Crystal & Space group & System & Method & Remark & Result & experiment \\
\hline
Ca5As3F & I4/mcm & - & r2SCAN & - & V_zz(F) 0.55 ×10²¹ V/m²; asymmetry parameter η of the F EFG tensor 0.00 & - \\
cubic Co4GaNb & No. 216 & - & r2SCAN & - & imaginary dielectric function ε_2 (interband only) at 3 eV 23; imaginary dielectric function ε_2 (interband only) at 5 eV 10 & - \\
tetragonal CoSn4(100) & No. 125 & 12.4 Å film & r2SCAN & - & γ_surf 0.81 J/m2 & - \\
BaMg9Pd3 & C2/m & - & r2SCAN & - & d_NN(Mg–Pd) 2.80 Å; d_NN(Ba–Mg) 3.45 Å & - \\
CaMg2NpO6 & R3 & - & r2SCAN & - & ΔE_f -3.08 eV atom⁻¹ & - \\
hexagonal InS2Sc & No. 194 & -4.5% biaxial strain in the (0001) plane, other dimensions held & PET-OMAD-S (machine-learned potential) & - & strain-induced change in total energy 34.81 meV/atom; direction-averaged in-plane stress σ_ip (positive for tension) -6.337 GPa & - \\
orthorhombic Ni2RhSe4 & No. 74 & - & r²SCAN + spin-orbit coupling & - & orbital moment per Rh atom (M ∥ c) 0.003 Bohr magnetons; rhodium orbital moment m_orb for S ∥ a 0.005 Bohr magnetons & - \\
rhombohedral Ba3NaO6Sb & No. 167 & - & r2SCAN & - & V_zz(O) 7.61 ×10²¹ V/m²; asymmetry parameter η of the O EFG tensor 0.10; magnitude of the O quadrupole coupling constant 4.71 MHz; highest zero-field quadrupole resonance frequency of the O nuclei 1.41 MHz & - \\
trigonal As2CaMg2(10-12) & No. 164 & outermost layer As, subsurface Mg, from the bulk band edges & HSE06 & - & surface EA 2.80 eV & - \\
orthorhombic Ba2FeInO5 & No. 36 & - & r2SCAN & - & mean-field ordering temperature 465 K; Curie-Weiss temperature θ_CW -451 K; magnon bandwidth 50 meV; max. magnon speed 26 km/s & - \\
hexagonal CdS(10-10) on top of Te(10-10) & - & - & r²SCAN+rVV10 with HSE06 band edges & - & valence-band edge of CdS above that of Te -1.32 eV; conduction-band edge of CdS above that of Te 0.46 eV & Te on CdS: Schottky barrier for electrons 1.1 eV \\
cubic Ca6O8Sn & No. 225 & chlorine substituting for oxygen (Cl_{O}), site 24e at 0.22 0 0 & HSE06 & - & ε(+1/-1) − E_v 3.89 eV; E_c − ε(+1/-1) 1.01 eV & - \\
rhombohedral nickel orthotellurate (Ni3TeO6) & No. 146 & - & r²SCAN+U & without LO-TO splitting & maximum zone-center phonon frequency (no LO-TO splitting) 678 cm-1 & highest zone-centre phonon 693 cm⁻¹ (single crystal, 4 K, polarized Raman) \\
monoclinic AgAsOS & No. 4 & - & HSE06 & - & theoretical bandgap energy 2.81 eV & - \\
orthorhombic Au2S4SnSr & No. 23 & - & r²SCAN+rVV10 & - & rigidity modulus 8.6 GPa; elastic modulus (E) 23.7 GPa; Poisson ratio (ν) 0.38; theoretical density 6.07 g/cm3; bulk modulus −V(∂P/∂V) 31.5 GPa; universal anisotropy index (5G_V/G_R + K_V/K_R − 6) 4.8 & - \\
Sr2LaAu3 & Cmmm & - & r2SCAN & - & imaginary dielectric function ε_2 (interband only) at 3 eV 3.8; imaginary dielectric function ε_2 (interband only) at 5 eV 5.9 & - \\
rhombohedral AgMg4PdPt2 & No. 166 & - & r2SCAN & - & d_NN(Mg–Pd) 2.70 Å; d_NN(Mg–Pt) 2.72 Å; d_NN(Mg–Ag) 2.77 Å & - \\
hexagonal Se3Ta2Te & No. 187 & - & r²SCAN+rVV10 & - & local magnetic moment on Te 0.03 Bohr magnetons & - \\
monoclinic Ca2Cu2Sn3 & No. 12 & - & r2SCAN & - & real part of the dielectric constant at a wavelength of 633 nm -7.9; Im(ε) at 633 nm 17 & - \\
rhombohedral IrPdTe6 & No. 148 & - & r²SCAN+rVV10 & - & V_zz(Pd) -1.89 ×10²¹ V/m²; asymmetry parameter η of the Pd EFG tensor 0.00; magnitude of the Pd quadrupole coupling constant 30.1 MHz; highest zero-field quadrupole resonance frequency of the Pd nuclei 9.03 MHz; V_zz(Te) -17.0 ×10²¹ V/m²; asymmetry parameter η of the Te EFG tensor 0.44 & - \\
Ca2Mg3Zn3Ge3 & P-62m & - & r2SCAN & - & rigidity modulus 42.4 GPa; elastic modulus (E) 102 GPa; Poisson ratio (ν) 0.21; theoretical density 4.18 g/cm3; bulk modulus −V(∂P/∂V) 58.0 GPa; universal anisotropy index (5G_V/G_R + K_V/K_R − 6) 0.16 & - \\
tetragonal Cl2F2InRb & No. 123 & - & r²SCAN+rVV10 & - & avg. Bader charge (Rb) 0.88 e; avg. Bader charge (In) 2.09 e; avg. Bader charge (Cl) -0.71 e; avg. Bader charge (F) -0.78 e & - \\
rhombohedral Rh2Sc2Zn15 & No. 166 & - & r2SCAN & - & D(E_F) 0.25 per eV per atom & - \\
amorphous Al₃₁.₅Hf₇.₉O₅₅.₈N₄.₈ & - & - & r²SCAN with HSE06's shift & a learned potential made the glass & theoretical Tauc band gap 4.983 eV; n at 633 nm 1.829 & - \\